compound, space group, system, functional, remark, result, experiment
rhombohedral SrIrO3, "R-3c, No. 167", -, r2SCAN, -, intraband plasma frequency 2.23 eV; r.m.s. Fermi speed 2.48 ×10⁵ m/s; ρλ 26.4 ×10⁻¹⁶ Ω m²; lowest plasma frequency ω_p 2.10 eV; max. plasma freq. 2.29 eV; ρ_0λ along the best axis 25.2 ×10⁻¹⁶ Ω m², -
tetragonal MnRhSn4, "I422, No. 97", -, r2SCAN, -, DOS at the Fermi level 0.32 per eV per atom, -
CuRhSnSe4, Imma, -, r2SCAN shifted to the HSE06 gap, -, refractive index n_a at 589 nm 3.95; refractive index for 589 nm light polarised parallel to the b-axis 4.53; index of refraction for c-polarized light (589 nm) 4.33, -
trigonal Ba3HfSn2O9 (10-10), "P-3m1, No. 164", "terminated by half a plane of O over BaSnO, 2 O and BaHfO, from the bulk band edges", r2SCAN, -, CBM depth below vacuum 3.03 eV, -
orthorhombic PdAg4Au2, "Cmmm, No. 65", -, r2SCAN, elastically unstable, C11 177 GPa; C12 89.1 GPa; C13 97.2 GPa; C22 158 GPa; C23 100 GPa; C33 115 GPa, -
monoclinic ZrNbSe4, "P2/m, No. 10", "two-dimensional structure, 1L", r2SCAN+D3(BJ), -, cleaving energy 0.43 J/m², -
C20H16Cl2N4O8Pt, P-1, -, r2SCAN+rVV10, -, C44 12.0 GPa; C55 10.1 GPa; C66 15.2 GPa; C14 -2.2 GPa; C15 -1.7 GPa; C16 8.6 GPa, -
LaPdAuGa2, P4/nmm, -, r2SCAN, "metallic, and in good metals electrons carry most of the heat", K/G 4.12; P-wave velocity V_P 3.79 km s⁻¹; shear-wave speed c_s 1.62 km s⁻¹; average elastic wave velocity v_m 1.83 km s⁻¹; Debye temperature θ_D 200 K; amorphous limit of the lattice thermal conductivity 0.53 W/m·K, -
trigonal ordered Mg0.5Hg0.5Te, "P3m1, No. 156", -, PBEsol, -, min. optical phonon freq. at Γ (imag. as negative) 17.79 cm⁻¹, -
cubic ordered Ta0.5Nb0.5, "Fd-3m, No. 227", -, AM05, -, min. optical phonon freq. at Γ (imag. as negative) 147.1 cm⁻¹, -
monoclinic Mg3SiO, "C2/c, No. 15", -, evGW0, -, calculated electronic band gap 1.57 eV, -
orthorhombic CsTbCdSe3, "Cmcm, No. 63", -, r2SCAN+rVV10, -, bulk modulus B_0 27 GPa, -
tetragonal La2Pt2O5, "P4_2/m, No. 84", for T = 600 K, r2SCAN, -, 50% thermal conductivity accumulation frequency 55 cm⁻¹; 90% thermal conductivity accumulation frequency 138 cm⁻¹, -
monoclinic Fr2GeS4, "C2/m, No. 12", -, r2SCAN+rVV10, -, ⟨q_Bader⟩(Fr) 0.83 e; ⟨q_Bader⟩(Ge) 1.39 e; ⟨q_Bader⟩(S) -0.76 e, -
orthorhombic Ca3P2F4, "Pmm2, No. 25", -, r2SCAN, -, E_f -3.08 eV per atom, -
orthorhombic ZrPdAs, "Pmmn, No. 59", -, r2SCAN, -, Zr 4d electron count per atom (filled states) 3.1; E_F-referenced center of mass of the occupied Zr 4d partial DOS -2.87 eV; Pd 4d electron count per atom (filled states) 9.2; E_F-referenced center of mass of the occupied Pd 4d partial DOS -4.00 eV; As 4s electron count per atom (filled states) 1.5; E_F-referenced center of mass of the occupied As 4s partial DOS -12.65 eV, -
Sr(NO3)2, Pa-3, -, r2SCAN, without LO-TO splitting, highest-frequency Γ mode without LO–TO splitting 1460 cm⁻¹, -
MnGa2MoO6, C2/c, -, r2SCAN+U, -, root-mean-square displacement of Mn along one axis at 298 K 0.082 angstrom; root-mean-square displacement of Ga along one axis at 298 K 0.068 angstrom; root-mean-square displacement of Mo along one axis at 298 K 0.061 angstrom; root-mean-square displacement of O along one axis at 298 K 0.081 angstrom, -
tetragonal GeS2, "I-42d, No. 122", -, r2SCAN, -, volume per atom 24.3 Å^3/atom, volume = 22.88 Å³/atom (diffraction)
P21/c LaVO4(010) on P-4m2 InGaP2(112) [zincblende (110)], -, -, r2SCAN+rVV10, -, work of separation 0.82 J/m²; minimum distance across the interface d_min 2.00 angstrom; interface dipole potential step ΔV -0.64 eV, -
rhombohedral InGaO3 (01-12), "R-3, No. 148", terminated by O over O and In, r2SCAN, -, filled surface-state position with respect to the VB maximum 0.34 eV; isotropic part of the surface stress tensor (positive for tension) 1.3 N/m, -
ZnBeSiO4, R3, -, r2SCAN, -, decomposition energy ΔE_d (compound minus competing phases) 1 meV atom⁻¹, -
orthorhombic Mg3MoN4, "Pmn2_1, No. 31", "nitrogen-site vacancy (V_N), on the 4b lattice site at 0.23, 0.68, 0.6", r2SCAN with HSE06 band edges, further charges may be stable, "ZPL for capture of a valence-band hole (initial charge state 0) 3.08 eV; relaxation energy for hole capture in charge state 0 0.59 eV; avg. phonon energy (h⁺ capture at q = 0) 82 meV; HR factor S, lower limit (h⁺ capture, charge state 0) 7.2; ΔE_b (classical, nonradiative hole capture, q = 0) 2.62 eV; E_em (radiative h⁺ capture, initial charge 0) 2.49 eV", -
monoclinic Mn11Fe(PO4)12, "Pm, No. 6", -, r2SCAN+U, -, mean Bader atomic volume of manganese 8.5 Å³; mean Bader atomic volume of iron 8.0 Å³; mean Bader atomic volume of phosphorus 2.7 Å³; mean Bader atomic volume of oxygen 14.5 Å³, -